DFT results

* CsCl-type ZnZr: PET-OMAD-S (machine-learned potential) volume per atom 17.8 Å³/atom [experiment: volume = 18.56 Å³/atom (diffraction)]
* hexagonal Cs2Se2 (P-62m, #189): DFT-HSE06 theoretical minimum direct energy gap 2.14 eV
* trigonal Sn4Pt2Ni3 (P3m1, #156): DFT-r2SCAN magnetic moment per atom 0.00 μ_B/atom
* In2AlPAs2 (I-4m2): DFT-PBEsol hole effective mass (harmonic mean over directions) 0.109 m_0, isotropic shear modulus μ (Hill approximation) 32.46 GPa, polycrystalline Young's modulus (Hill) 83.41 GPa, c11 115.1 GPa, c12 28.94 GPa